First-principles data

ordered V<sub>2</sub>In<sub>0.5</sub>Al<sub>0.5</sub> in P4/mmm by r2SCAN meta-GGA => d ln μ/d ln V of the magnetic moment μ 7.75, bulk modulus (K) 95.4 GPa
C9H18N4O2 in P-1 by HSE06 hybrid DFT => calculated E<sub>g</sub> (direct) 5.57 eV, calculated electronic band gap E<sub>g</sub> with SOC included 5.51 eV
Y<sub>3</sub>IrO<sub>7</sub> in Cmcm by r2SCAN meta-GGA => atomic volume 12.9 Å3/atom
SnSb<sub>2</sub>Te<sub>3</sub> in P-3m1 by r2SCAN+rVV10 => unscreened free-electron (Drude) plasma energy 2.88 eV, minimum Drude plasma frequency over polarization directions 2.47 eV, lowest plasmon energy ħω_pl 16.05 eV, solar absorptivity of the opaque material 40 %, daylight transmission at 10 nm thickness 10 %, hyperbolic spectral bandwidth Δ(ħω) 0.00 eV
Ca<sub>4</sub>TiN<sub>4</sub> in P-1, Al at the Ti position (AlTi) by r2SCAN with HSE06 band edges => (0/1−) level relative to the valence band maximum 0.68 eV, (0/1−) level's depth below the conduction band minimum 1.80 eV
C20H8Cl4N2 in P21/c, at 3 GPa by r2SCAN+D3(BJ) => lattice parameter along the a axis 3.585 angstrom, lattice constant b 11.73 angstrom, c-axis lattice parameter 16.45 angstrom, density ρ 2.025 g/cm³, mean NN distance 1.270 angstrom, shortest Cl nearest-neighbour distance 1.709 angstrom
BaRh<sub>2</sub>Si<sub>9</sub> in C2/c by HSE06+SOC => intrinsic conductivity normalised by the scattering time τ along the axis of highest σ at 300 K 0.0087 ×10¹⁸ per Ω m s, intrinsic conductivity normalised by the scattering time τ along the axis of highest σ at 600 K 0.57 ×10¹⁸ per Ω m s, intrinsic conductivity normalised by the scattering time τ along the axis of highest σ at 900 K 2.6 ×10¹⁸ per Ω m s, relaxation-time-normalized conductivity at 300 K (undoped, second-highest principal value) 0.0030 ×10¹⁸ per Ω m s, relaxation-time-normalized conductivity at 600 K (undoped, second-highest principal value) 0.26 ×10¹⁸ per Ω m s, relaxation-time-normalized conductivity at 900 K (undoped, second-highest principal value) 1.6 ×10¹⁸ per Ω m s
Sr<sub>3</sub>AlP<sub>3</sub> in Cmce, P interstitial (P<sub>i</sub>), growth conditions giving the lowest defect formation energy by r2SCAN+rVV10 with HSE06 band edges => E<sub>form</sub> at the VBM (q = +5) 1.53 eV, E<sub>form</sub> at the VBM (q = +4) 1.02 eV, E<sub>form</sub> at the VBM (q = +3) 0.59 eV, E<sub>form</sub> at the VBM (q = +2) 0.96 eV, E<sub>form</sub> at the VBM (q = +1) 1.42 eV, E<sub>form</sub> at the VBM (q = 0) 2.02 eV
β-Al<sub>0.25</sub>Ga<sub>1.75</sub>O<sub>3</sub>/β-Al<sub>0.5</sub>In<sub>0.25</sub>Ga<sub>1.25</sub>O<sub>3</sub> interface, (010) orientation, at the in-plane lattice constant of β-Al<sub>0.5</sub>In<sub>0.25</sub>Ga<sub>1.25</sub>O<sub>3</sub> by a dielectric-dependent hybrid+SOC => conduction band offset (β-Al<sub>0.5</sub>In<sub>0.25</sub>Ga<sub>1.25</sub>O<sub>3</sub> relative to β-Al<sub>0.25</sub>Ga<sub>1.75</sub>O<sub>3</sub>) 0.009 eV, calculated band gap E<sub>g</sub> of β-Al<sub>0.25</sub>Ga<sub>1.75</sub>O<sub>3</sub> 5.190 eV, calculated band gap E<sub>g</sub> of β-Al<sub>0.5</sub>In<sub>0.25</sub>Ga<sub>1.25</sub>O<sub>3</sub> 5.135 eV
CsS3 in P-1 by r2SCAN+rVV10 => stiffness matrix element C<sub>45</sub> -1.0 GPa, stiffness matrix element C<sub>46</sub> 0.0 GPa, stiffness matrix element C<sub>56</sub> -1.8 GPa
fergusonite lutetium niobate, F at the O position (FO), 8f site at (0.17, 0.29, 0.66) by r2SCAN with HSE06 band edges (remark: further charges may be stable) => unpaired electron number in the q = +1 state 0.00, unpaired electron number in the q = 0 state 1
PbTe<sub>3</sub> in I4/mmm by r2SCAN+rVV10 => mean Bader basin volume V<sub>Bader</sub> of Pb 27.7 Å³, mean Bader basin volume V<sub>Bader</sub> of Te 34.7 Å³
WS<sub>1.727</sub>Te<sub>0.273</sub> in R3m, random alloy by r2SCAN+rVV10 => atomic volume 19.6 Å3/atom
Co<sub>3</sub>Ir in Imm2 by DFT (PBEsol) => current-weighted MFP at 300 K 6.1 nm, spin polarisation of the current towards the majority spin 10 %
Ni<sub>7</sub>InAs<sub>2</sub> in I4/mmm by linear response in r2SCAN => electron-phonon coupling strength from r²SCAN with any correction for spin-orbit interaction 0.27
TiSi3C4 in Amm2 by revTPSS (remark: doubtful) => direction-averaged hole mass m<sub>h</sub> (harmonic mean) 1.319 mₑ
TaNb2Sn in P42/mmc by r2SCAN meta-GGA => a-axis plasma energy 3.5 eV, c-axis plasma frequency 3.7 eV
BaPd<sub>2</sub>S<sub>4</sub> in P2<sub>1</sub>/m, Br at the S position (BrS), Wyck. 2e, frac. coords [0.8, 0.25, 0.51] by r2SCAN with HSE06 band edges => (1+/0) level relative to the valence band maximum 0.86 eV, (1+/0) level's depth below the conduction band minimum 0.92 eV, (0/1−) level relative to the valence band maximum 1.37 eV, (0/1−) level's depth below the conduction band minimum 0.41 eV
Y<sub>2</sub>PdAu(0 0 1) surface in P2<sub>1</sub>/m, terminated by Y over Pd by r2SCAN meta-GGA => isotropic part of the surface stress tensor (positive for tension) 1.2 N/m
PdAs<sub>2</sub>Te<sub>2</sub> in R-3m, spin-orbit: if heavy by Eliashberg theory (on r2SCAN's linear response, with PBEsol's spin-orbit correction) => ξ<sub>clean</sub> (r²SCAN, incl. spin-orbit coupling correction, if any) 103 nm, superconducting gap variation across the Fermi surface (r2SCAN, SOC-corrected where applicable) 29 %, λ⟨ω²⟩ (r2SCAN, with any SOC correction) 130 meV²
La2PdAu2 in C2/m by r2SCAN meta-GGA => imaginary part of the interband dielectric function at 3 eV 10, imaginary part of the interband dielectric function at 5 eV 6.6
CaSb<sub>4</sub>Te<sub>7</sub> in P-3m1, temperature: 300 K by r2SCAN+rVV10 => median group velocity of heat-carrying phonons along the direction of lowest thermal conductivity 1.1 km/s, median lifetime of the phonons responsible for heat conduction along the hardest heat-flow direction 46 ps
Sr<sub>2</sub>Zn<sub>3</sub>SnGe<sub>4</sub> in P-4m2 by r2SCAN meta-GGA => reflection dip wavelength λ<sub>dip</sub> 490 nm, reflectivity at the dip 55 %
CaPdAuGe in P4/nmm by r2SCAN meta-GGA => Pd NQCC (absolute value) 18.1 MHz, highest pure quadrupole resonance frequency of palladium 5.42 MHz, EFG tensor eigenvalue V<sub>zz</sub> for Ge 2.64 ×10²¹ V/m², electric field gradient asymmetry η at the germanium nucleus 0.00, Ge NQCC (absolute value) 12.5 MHz, highest pure quadrupole resonance frequency of germanium 2.08 MHz
La2PdAuGe2 in P-6m2 by r2SCAN meta-GGA => EFG tensor eigenvalue V<sub>zz</sub> for La -2.83 ×10²¹ V/m², electric field gradient asymmetry η at the lanthanum nucleus 0.00, La NQCC (absolute value) 14.1 MHz, highest pure quadrupole resonance frequency of lanthanum 3.02 MHz, EFG tensor eigenvalue V<sub>zz</sub> for Pd 12.3 ×10²¹ V/m², electric field gradient asymmetry η at the palladium nucleus 0.00
Ba<sub>6</sub>In<sub>2</sub>O in R-3 by r2SCAN meta-GGA => atomic volume 40.0 Å3/atom
NaFeO2 in Pna21 by r2SCAN+U => rms vibrational amplitude of Na in the a direction at 298 K 0.119 angstrom, Na rms displacement from equilibrium along b, ⟨u_b²⟩^(1/2), at 298 K 0.107 angstrom, root-mean-square displacement of sodium along the c axis at 298 K 0.128 angstrom, rms vibrational amplitude of Fe in the a direction at 298 K 0.083 angstrom, Fe rms displacement from equilibrium along b, ⟨u_b²⟩^(1/2), at 298 K 0.082 angstrom, root-mean-square displacement of iron along the c axis at 298 K 0.087 angstrom
orthorhombic SiP in Cmc21 by vdW-DF3-opt2 => calculated E<sub>g</sub> 1.08 eV [measured: band gap 1.71 eV]
NaTlZnS<sub>2</sub> in C2/m, keeping the NaTlCdS<sub>2</sub> lattice by evGW0@PBEsol => calculated E<sub>g</sub> 2.30 eV
SeBr<sub>2</sub>Cl<sub>3</sub>F<sub>6</sub> in C2/m by r2SCAN+rVV10 => atomic volume 22.3 Å3/atom
Ti<sub>2</sub>Pt in I4/mmm by r2SCAN meta-GGA => rigidity modulus 78.7 GPa, Young's modulus 205 GPa, Poisson ratio (ν) 0.30, density ρ 10.1 g/cm³, bulk modulus (K) 173 GPa, universal anisotropy 0.35
Ru5Rh4 in I4/mmm by r2SCAN meta-GGA => worst-axis resistivity scaling figure of merit ρ<sub>0</sub> × λ 7.31 ×10⁻¹⁶ Ω m²